Calculated properties

pyrochlore Y2Ti2O7 (Fd-3m) | HSE | computed least direct gap: 4.52 eV
rhombohedral K<sub>4</sub>Po<sub>2</sub>Te (R-3m, #166) | HSE | computed band gap: 1.5 eV
TaHfC2 (P4/mmm) | WC | volume: 12 Å³ per atom
orthorhombic TlLaSe<sub>2</sub> (Pmmn, #59) | HSEsol | computed least direct gap: 2.24 eV | density: 6.75 g/cm³ | energy above competing phases: 39 meV/atom
CaBe2P2 (P-3m1) | r2SCAN+D3(BJ) | volume: 16 Å³ per atom
cubic Sc<sub>3</sub>Cu<sub>3</sub>Sb<sub>4</sub> (I-43d, #220) | r²SCAN | volume: 20 Å³ per atom
cubic Rh<sub>4</sub>Hg<sub>3</sub>Sn (Im-3m, #229) | isotropic Eliashberg theory in PBEsol | superconducting temperature by isotropic Eliashberg theory: 0.0 K
hexagonal CeZnSi (P6<sub>3</sub>/mmc, #194) | r²SCAN | density: 6.00 g/cm³ | cohesive energy: 4.04 eV/atom | states at Fermi level: 0.90 per eV per atom
cubic YRh<sub>2</sub>In (Fm-3m, #225) | r²SCAN | formation energy: -0.8 eV per atom
VTaNbC3 (P3m1), neutral C interstitial, 24-atom cell | r²SCAN | density of states within about 0.4 eV of the Fermi level: 0.387 states/eV per atom
rhombohedral CuAl<sub>3</sub> (R-3m, #166) | PET-OMAD-S (machine-learned potential) | elastic constant C44: 26.89 GPa | Poisson's ratio (Hill average): 0.363 | longitudinal speed of sound in a polycrystal: 5.392 km/s | transverse speed of sound in a polycrystal: 2.498 km/s | elastic Debye temperature: 342.0 K
zinc-blende ZnS (F-43m, #216) | MACE-MPA-0 (machine-learned potential) | volume: 20 Å³ per atom; vs experiment: volume 19.84 Å³/atom (diffraction)